Simulation summary

Task: estimate the DFT (r2SCAN) result for delta-Ni2Al3 (at a pressure of 2 GPa).
Answer: density of states within about 0.2 eV of the Fermi level 0.233 states/eV per atom, Drude plasma energy (mean over directions) 5.411 eV, Drude plasma energy (in the basal plane) 5.821 eV, Drude plasma energy (along c) 4.477 eV, resistivity times mean free path, ρλ (mean over directions) 14.19 10⁻¹⁶ Ω m² and resistivity times mean free path, ρλ (in the basal plane) 12.21 10⁻¹⁶ Ω m²

Q: What does DFT (r2SCAN) give for γ-MoC (No. 187)?
A: The density of states within about 0.2 eV of the Fermi level is 0.196 states/eV per atom, the mean Fermi velocity is 5.790 10⁵ m/s, the Drude plasma energy (mean over directions) is 4.165 eV, the Drude plasma energy (in the basal plane) is 4.340 eV, the Drude plasma energy (along c) is 3.792 eV and the resistivity times mean free path, ρλ (mean over directions) is 17.28 10⁻¹⁶ Ω m².

Task: estimate the DFT-PBEsol result for merenskyite (PdTe2) (+0.8% (0001) biaxial strain).
Answer: density of states within about 0.2 eV of the Fermi level 0.467 states/eV per atom, mean Fermi velocity 6.971 10⁵ m/s, Drude plasma energy (mean over directions) 5.781 eV, Drude plasma energy (in the basal plane) 6.009 eV, Drude plasma energy (along c) 5.295 eV and resistivity times mean free path, ρλ (mean over directions) 12.40 10⁻¹⁶ Ω m²
When PdTe2 (P-3m1) is measured, the plasma energy is 4.5 eV (roughly, in the basal plane, at a low temperature, from the optical conductivity's spectral weight, on a single crystal). When unstrained PdTe2 (P-3m1) is measured, the plasma energy is 4.5 eV (in the basal plane, 10 K, infrared reflectivity).

Q: What does DFT (LDA) give for Ta2NbC3 (No. 139)?
A: The density of states within about 0.2 eV of the Fermi level is 0.284 states/eV per atom.

Q: What does DFT (LDA) give for CuAgIrRu (No. 156)?
A: The density of states within about 0.2 eV of the Fermi level is 0.740 states/eV per atom and the mean Fermi velocity is 4.739 10⁵ m/s.

Q: What does RPBE give for the AgCo (11-20) surface (No. 187) (8.1 Å thin film)?
A: The density of states within about 0.2 eV of the Fermi level is 1.111 states/eV per atom, the spin polarisation near the Fermi level is -64.92 % and the largest spin moment on one atom is 1.840 μB.

Task: estimate the DFT-PBEsol result for NiSc (No. 221).
Answer: density of states within about 0.2 eV of the Fermi level 0.642 states/eV per atom and mean Fermi velocity 6.184 10⁵ m/s

Task: estimate the DFT (LDA) result for the CrSi (001) surface (No. 198) (9.1 Å thin film) (remark: doubtful).
Answer: density of states within about 0.2 eV of the Fermi level 0.998 states/eV per atom

Task: estimate the WC result for TiAl3 (Cmmm).
Answer: density of states within about 0.2 eV of the Fermi level 0.540 states/eV per atom and mean Fermi velocity 4.507 10⁵ m/s

Task: estimate the DFT (r2SCAN) result for CsCl-type PdMg.
Answer: density of states within about 0.2 eV of the Fermi level 0.409 states/eV per atom, Drude plasma energy (mean over directions) 7.825 eV and resistivity times mean free path, ρλ (mean over directions) 8.033 10⁻¹⁶ Ω m²

Task: estimate the DFT-PBEsol result for Au2Hf (No. 139).
Answer: density of states within about 0.2 eV of the Fermi level 0.478 states/eV per atom and mean Fermi velocity 3.096 10⁵ m/s

Task: estimate the DFT (LDA) result for rock-salt HfC (Fm-3m) (at 16 GPa).
Answer: density of states within about 0.2 eV of the Fermi level 0.140 states/eV per atom, Drude plasma energy (mean over directions) 3.542 eV and resistivity times mean free path, ρλ (mean over directions) 28.16 10⁻¹⁶ Ω m²

Task: estimate the AM05 result for In (No. 139) (+1.5% equibiaxial strain in (001), other strain components zero).
Answer: density of states within about 0.2 eV of the Fermi level 0.457 states/eV per atom, mean Fermi velocity 14.97 10⁵ m/s, Drude plasma energy (mean over directions) 10.39 eV, Drude plasma energy (in the basal plane) 10.48 eV, Drude plasma energy (along c) 10.19 eV and resistivity times mean free path, ρλ (mean over directions) 7.341 10⁻¹⁶ Ω m²
In the lab, unstrained In (I4/mmm) shows a plasma energy of 10.9 eV (unrestricted Drude plus two-Lorentz fit).

Q: What does vdW-DF-C09 give for NbAlCO (No. 156) (cell parameters taken from AlNbCN)?
A: The density of states within about 0.2 eV of the Fermi level is 0.184 states/eV per atom and the mean Fermi velocity is 4.070 10⁵ m/s.

Q: What does DFT-PBE give for TaW3 (No. 131)?
A: The density of states within about 0.2 eV of the Fermi level is 0.666 states/eV per atom.

Q: What does DFT-PBEsol give for full-Heusler SnNi2Ti?
A: The density of states within about 0.2 eV of the Fermi level is 0.651 states/eV per atom, the mean Fermi velocity is 3.051 10⁵ m/s, the shear modulus (Hill average) is 41.72 GPa, the Young's modulus (Hill average) is 115.9 GPa, the elastic constant C11 is 194.8 GPa and the elastic constant C12 is 164.0 GPa.